formula	symmetry	system	method	remark	result	expt.
K5WO6	C2/m	-	r²SCAN	-	net magnetic moment μ 0.08 μ_B/atom	-
Au2RuCl6	C2/c, #15	-	r2SCAN+rVV10	-	ħω_p 0.99 eV; rms electron group velocity at EF 1.73 ×10⁵ m/s; bulk resistivity × electron mean free path 94.4 ×10⁻¹⁶ Ω m²; lowest plasma frequency ωp 0.10 eV; highest plasma frequency ωp in any direction 1.67 eV; figure of merit ρλ along the optimal transport axis 34.7 ×10⁻¹⁶ Ω m²	-
TaVZr2Se8	P-1, #2	-	r2SCAN+rVV10	-	crystal density 6.058 g cm⁻³; nearest-neighbor distance averaged over all atoms 2.595 Å; a-axis length 7.134 Å; b 7.188 Å; unit cell dimension c 7.323 Å; ⟨dNN⟩ (Zr site, 6-fold coordination) 2.672 Å	-
V3W5	Im-3m, #229	-	GGA-PBEsol	-	formation enthalpy -0.08 eV atom⁻¹	-
SrHfF6	Fm-3m, #225	on the lattice of CaHfF6	TPSS	-	calculated minimum direct energy gap 8.156 eV	-
Ca3Ag4Ga4	Immm	-	r²SCAN	-	ε2 at 0.5 eV excluding the intraband (Drude) term 93; ε2 at 0.75 eV excluding the intraband (Drude) term 49; ε2 at 1 eV excluding the intraband (Drude) term 27; ε2 at 1.25 eV excluding the intraband (Drude) term 18; ε2 at 1.5 eV excluding the intraband (Drude) term 13; ε2 at 2 eV excluding the intraband (Drude) term 8.8	-
W2FePt	P4/mmm, #123	-	r²SCAN	-	net magnetic moment μ 0.00 μ_B/atom	-
Pt3In2	P63/mmc, #194	species: H2S	r²SCAN	-	exothermicity of the H2S uptake reaction 0.42 eV per molecule; H2S mass uptake (step 1) 25.1 %	-
CuFeO2 (copper(I) ferrite)	Pna21, #33	-	r2SCAN+U	-	site magnetic moment (max.) 3.68 μ_B; μ0M 0.00 T; FM stabilisation energy against the most favourable competing order -229 meV per magnetic atom	CuFeO2 (delafossite, rhombohedral, R-3m): saturation moment per atom 1.25 μB (powder, in a saturating field, 8 K, pulsed-field magnetization); CuFeO2 (R-3m): ordered moment 4.4 μB (for Fe, by neutron diffraction)
KCuTiBr6	C2	-	r2SCAN+rVV10	-	DOS effective mass md* of the conduction band 13 m_0; CB effective density of states at 300 K 1.1e+21 cm^-3; CB1–CB2 separation 0.01 eV; hole mass 2.8 m_0; valence-band density-of-states effective mass 5.9 m_0; VB effective density of states at 300 K 3.6e+20 cm^-3	-
Hf3ZrNb2N6	P-6m2	neutral N vacancy (next to 3 Hf and 3 Nb), 48-atom cell, from the pure elements	PET-MAD-S 1.6 (machine-learned potential)	-	formation energy 2.90 eV	-
Ba2ZnSi2O7	C2/c, #15	Si_{Zn} defect, in the growth that favours it most	r2SCAN with HSE06 band edges	further charges may be stable	energy of defect formation with the Fermi level at the gap centre 0.02 eV	-
SbBr11	P-1, #2	-	r2SCAN+rVV10	-	mean Bader charge on antimony atoms 1.82 e; mean Bader charge on bromine atoms -0.17 e	-
Ba2InSn6	P-3m1, #164	-	r²SCAN	-	real part of the relative permittivity at 633 nm -3.5; imaginary dielectric function ε2(633 nm) 20	-
interface between TaN and BP(001)	-	-	r2SCAN with HSE06 band edges	this method failed a lab check: a barrier's change between two contacts on one III–V crystal; this method failed a lab check: a barrier's change between two nitrides or other such compounds on Si or Ge	electron injection barrier 1.07 eV; hole injection barrier 0.87 eV	-
C10H16N2S4	P-1, #2	-	r2SCAN+rVV10	-	DOS effective mass md* of the conduction band 8.1 m_0; CB effective density of states at 300 K 5.8e+20 cm^-3; CB1–CB2 separation 0.03 eV; hole mass 28 m_0; valence-band density-of-states effective mass 9.9 m_0; VB effective density of states at 300 K 7.8e+20 cm^-3	-
NaAg2GaF6	P21/c, #14	-	r²SCAN	-	first-neighbor distance r(Ga–F) 1.89 Å; first-neighbor distance r(Na–F) 2.23 Å; first-neighbor distance r(Ag–F) 2.41 Å	-
Ga2Al2As2PSb	P2	-	r²SCAN	-	lowest optical-branch frequency at the BZ center (negative for an imaginary mode) 76.76 cm-1	-
Ca2BiF	P21/c, #14	-	r2SCAN+rVV10 shifted to the HSE06 gap	-	refractive index in the long-wavelength limit 2.85; electronic dielectric constant 8.12; RI at 589 nm 3.62; birefringence in the long-wavelength limit 0.100; double refraction for 589 nm light 0.425; optical absorption edge at 1 μm⁻¹ (direct transitions only) 1.73 eV	-
hexagonal boron nitride	-	N_{B} defect	HSE	N_B(+2) may not be converged; shallow levels aren't counted	upper limit of the stable charge-state range 2 e	-
Mg7NiO8	P4/mmm	-	r2SCAN+U	-	isochoric specific heat capacity (298 K) 0.830 J/g·K	-
D022 MoNi3	-	-	SevenNet-0 (machine-learned potential)	-	lowest optical-branch frequency at the BZ center (negative for an imaginary mode) 162.0 cm-1	-
SbO(AsO4)	P212121, #19	(010) facet, O-terminated, with OAs, half a plane of O, O, Sb, O and O beneath	r²SCAN	-	surface energy γ 1.20 J/m²	-
Zr2FeRu5B2	P4/mbm, #127	-	r²SCAN	-	cell volume per atom 13.2 Å³/atom	-